PbRhH₂F₈ (space group #12); r²SCAN+rVV10; principal EFG component Vzz at the Pb site -34.6 ×10²¹ V/m²; (Vxx − Vyy)/Vzz at the Pb site 0.52; principal EFG component Vzz at the Rh site -19.3 ×10²¹ V/m²; (Vxx − Vyy)/Vzz at the Rh site 0.95; principal EFG component Vzz at the H site 2.22 ×10²¹ V/m²; (Vxx − Vyy)/Vzz at the H site 0.02
Ba₂Mg₁₆Al (space group #160); DFT-r2SCAN; electrical resistivity at 300 K 39.0 uOhm cm
hexagonal Pd₂Si (0001) on a hexagonal WS₂ (0001) substrate; r²SCAN+rVV10 (remark: this method failed a lab check: work of separation); work of separation 1.02 J/m2
LaNiPtAl₅ (space group #44); DFT-r2SCAN; λ at the reflectance dip 650 nm; minimum reflectance of the dip 52 %
monoclinic BaBiO3 (space group C2/m), temperature: 900, bands: hse06, carriers: holes, doping: 19; strained cells' stresses (r²SCAN); AMSET input longitudinal modulus 180 GPa
Bi2ZnS4 (space group Fd-3m); DFT-r2SCAN; shear modulus 25 GPa; modulus of elasticity in tension 66 GPa
Mg3Ga2B10 (space group P6/mmm); DFT-r2SCAN; average volume per atom 9.3 Å³/atom
Cs₂LiLaF₆ (space group #225); r²SCAN shifted to the HSE06 gap; direct optical absorption onset E_onset at 10 μm⁻¹ 9.86 eV; optical absorption coefficient for vertical transitions at a wavelength of 589 nm 0.00 per μm; ideal solar conversion efficiency of a 0.5 micron thick PV cell without phonon-assisted absorption 0.0 %
GaWN₃ (space group #9), (010) facet; DFT-r2SCAN; surface IP 4.96 eV
Ba₅Bi₃O₁₁ (space group #38), (120) facet; r²SCAN+rVV10 (remark: perhaps lowered by a distortion); surface energy per unit area 0.51 J/m2
cubic antiperovskite Sr₃GeO; SG4; average volume per atom 25.2 Å³/atom; vs expt.: Sr3GeO (Pnma): volume 25.73 Å³/atom (diffraction)
ordered In₀.₂₅Ga₁.₇₅O₃ (space group #2); DFT-r2SCAN; ΔHf -2.05 eV per atom
CsAcTe₂ (space group #194); DFT-r2SCAN; calculated minimum direct band gap 2.578 eV
Fr₂KTlBr₆ (space group #225); r²SCAN+rVV10; average volume per atom 38.9 Å³/atom
AgZnF₃ (space group #167), CB electrons; HSE06 + SOC; Seebeck coefficient at 600 K and a carrier concentration of 1e+18 cm⁻³ -478 uV/K; Seebeck coefficient at 600 K and a carrier concentration of 1e+19 cm⁻³ -283 uV/K; Seebeck coefficient at 600 K and a carrier concentration of 1e+20 cm⁻³ -113 uV/K
La₃Co₇Pd₂ (space group #166); DFT-PBEsol; DOS within ~0.4 eV of EF 1.254 states/eV per atom; DOS spin polarization near EF -57.84 %; Hill-averaged shear modulus GH 17.14 GPa; VRH Young's modulus 49.17 GPa; elastic stiffness constant C11 172.5 GPa; elastic stiffness constant C12 126.4 GPa
Sc₂NiIr₃Si₄ (space group #115); DFT-r2SCAN; lightness (L*) 75; CIE a* 6; yellowness (b*) 5; C* value in CIELAB color space 8
Sr(SH)₂·2H₂O (space group #12); DFT-HSE06; calculated smallest direct gap 5.09 eV; calculated band gap with SOC 4.97 eV
Sr2MnSn2O8 (space group C2/m); DFT-HSE06; calculated smallest direct gap 4.24 eV; calculated band gap with SOC 4.16 eV
Cu2CdSnSe3S (space group Cm); DFT-r2SCAN; E_hull 13 meV/atom; cohesive energy Ec 3.30 eV per atom; calculated density 5.50 g/cm3; formation enthalpy with spin-orbit coupling -0.466 eV per atom
ZnAl₂Te₃Se (space group #1); r²SCAN+rVV10 and r²SCAN (remark: signs depend on the cell's orientation); e11 component of the piezoelectric stress tensor 0.01 C/m²; e12 component of the piezoelectric stress tensor 0.00 C/m²; e13 component of the piezoelectric stress tensor 0.00 C/m²; e14 component of the piezoelectric stress tensor 0.06 C/m²; e15 component of the piezoelectric stress tensor 0.03 C/m²; e16 component of the piezoelectric stress tensor 0.00 C/m²
SrCo2Ge2 (space group I4/mmm); optPBE-vdW; average volume per atom 17.9 Å³/atom
Ba₄SbSe₂Br (space group #139); DFT-r2SCAN; harmonic mean of the directional hole effective masses 0.372 m₀
cesium hydrogen sulfate (CsHSO₄) (space group #14); DFT-r2SCAN; electron polaron coupling constant α 4.33; electron-polaron binding energy Eb 145 meV; electron polaron effective mass 1.4 m₀; hole Fröhlich coupling constant 27.9; effective LO phonon energy ħω_LO 31 meV
Ca2Pt4ZnSi3 (space group P-4m2); DFT-r2SCAN; absolute value of eQV_zz/h at the zinc nucleus 7.28 MHz; highest-frequency Zn NQR line 2.18 MHz
Ti3Ru4Ga (space group Pmmm); DFT-r2SCAN; ρλ along the worst axis 24.5 ×10⁻¹⁶ Ω m²
ZrSiO4 (space group I41/amd); DFT-r2SCAN; incompressibility 227 GPa; vs expt.: bulk modulus 230 GPa (zircon, tetragonal, earlier measurement)
TiVAlN (space group #187); PET-MAD-S 1.6 (machine-learned potential); ΔHf -1.08 eV per atom
monoclinic Lu₂WO₆ (001) on a cubic PbSe (110) substrate; r²SCAN+rVV10; shortest interfacial contact distance 2.25 Å
Li4Pu3ZrSe8 (space group R-3m); DFT-r2SCAN; density of states at the Fermi energy including spin-orbit interaction 0.64 per eV per atom
ScNb₃C₄ (space group #65); DFT-r2SCAN; average imaginary part of the interband relative permittivity (800–2500 nm) 17
Zr₂CoP (space group #11), neutral phosphorus vacancy, P-rich regime; DFT-r2SCAN; formation energy without structural relaxation 4.57 eV; variation of the total magnetic moment 0.1 μB